{"formula": "TaW₂S₆", "sg": "Cm", "xc": "vdW-DF", "remark": "doubtful: it includes the strain energy of another functional's geometry", "formation energy [eV/atom]": -1.0}
{"formula": "ZrVI₆", "sg": "P-31m", "xc": "rVV10", "remark": "not the ground state", "formation energy [eV/atom]": -1.1}
{"formula": "LiYOS", "sg": "P4/nmm", "xc": "r²SCAN", "formation energy [eV/atom]": -2.8}
{"formula": "Na₃PaNp₃S₈", "sg": "R-3m", "xc": "r²SCAN", "formation energy [eV/atom]": -1.9}
{"formula": "CaAu2Cl8", "sg": "C2/c", "xc": "r²SCAN+rVV10", "formation energy [eV/atom]": -1.1}
{"formula": "orthorhombic PtSi", "xc": "vdW-DF3-opt1", "remark": "doubtful: it includes the strain energy of another functional's geometry", "formation energy [eV/atom]": -0.7, "experiment": "formation enthalpy = -120 kJ/mol, or -0.62 eV/atom (298.15 K)"}
{"formula": "NbMoSi", "sg": "Fmmm", "xc": "DFT-LDA", "remark": "doubtful: it includes the strain energy of another functional's geometry", "formation energy [eV/atom]": -0.5}
{"formula": "BaZnOTe", "sg": "P63mc", "xc": "DFT-LDA", "remark": "doubtful: it includes the strain energy of another functional's geometry", "formation energy [eV/atom]": -1.7}
{"formula": "CoScO₃", "sg": "Pnma", "xc": "r²SCAN+U", "formation energy [eV/atom]": -2.5}
{"formula": "AgFeOSe", "sg": "P4/nmm", "xc": "r²SCAN", "formation energy [eV/atom]": -0.8}
{"formula": "Cd₃Zn₄Al₄Se₁₂", "sg": "P1", "xc": "r²SCANh", "formation energy [eV/atom]": -0.9}
{"formula": "Sr₄SSe₃", "sg": "P4/mmm", "xc": "HSE", "formation energy [eV/atom]": -2.3}
{"formula": "GaMo4S8", "sg": "F-43m", "xc": "BEEF-vdW", "formation energy [eV/atom]": -0.8}
{"formula": "BaCu₂Al₃", "sg": "P6/mmm", "xc": "PET-OMAD-S (machine-learned potential)", "formation energy [eV/atom]": -0.2}
{"formula": "BiVO₂(SeO₃)₂", "sg": "P2₁/c", "xc": "DFT-LDA", "formation energy [eV/atom]": -1.6}
{"formula": "TaTiMo₂", "sg": "C2/m", "xc": "BEEF-vdW", "formation energy [eV/atom]": -0.1}
{"formula": "BaPdSnGe₂", "sg": "I4mm", "xc": "r²SCAN", "formation energy [eV/atom]": -0.6}
{"formula": "Ti10In3Sb3", "sg": "P-62m", "xc": "r²SCAN", "formation energy [eV/atom]": -0.4}
{"formula": "PdSn₂", "sg": "I4₁/acd", "xc": "vdW-DF3-opt2", "formation energy [eV/atom]": -0.4, "experiment": "formation enthalpy = -150 kJ/mol (at 300 K, by direct drop calorimetry)"}
{"formula": "HgZn₄Te₃S₂", "sg": "P1", "xc": "PET-OMAD-S (machine-learned potential)", "formation energy [eV/atom]": -0.5}
{"formula": "At₃Cl₂", "sg": "P1", "xc": "r²SCAN+rVV10", "formation energy [eV/atom]": -0.2}
{"formula": "β-NbPt₃", "xc": "BEEF-vdW", "formation energy [eV/atom]": -0.6}
{"formula": "Zr₄Mo₂Sn₃C₃", "sg": "C2/c", "xc": "r²SCAN", "formation energy [eV/atom]": -0.6}
{"formula": "RbKGe₂Br₆", "sg": "C2/c", "xc": "r²SCAN+rVV10", "formation energy [eV/atom]": -1.1}
{"formula": "ScZr₃Ga₂", "sg": "P-4m2", "xc": "r²SCAN", "formation energy [eV/atom]": -0.5}
{"formula": "MgCr2ZrTe5", "sg": "P-6m2", "xc": "r²SCAN+rVV10", "formation energy [eV/atom]": -0.5}
{"formula": "Sc₂CF₂", "sg": "R-3m", "xc": "SevenNet-l3i5+D3(BJ) (machine-learned potential)", "formation energy [eV/atom]": -2.5}
{"formula": "MnCo₃Ge₂", "sg": "P-3m1", "xc": "r²SCAN", "formation energy [eV/atom]": -0.2}
{"formula": "BeAl₂GeN₄", "sg": "I-42m", "xc": "r²SCAN", "formation energy [eV/atom]": -1.2}
{"formula": "CsAg2OCl", "sg": "P4/mmm", "xc": "HSE", "remark": "doubtful: it includes the strain energy of another functional's geometry", "formation energy [eV/atom]": -0.7}
{"formula": "EuCuF6", "sg": "R-3", "xc": "r²SCAN", "formation energy [eV/atom]": -2.8}
{"formula": "RbCa2La2BiFe2TiO12", "sg": "P-1", "xc": "r²SCAN", "formation energy [eV/atom]": -2.7}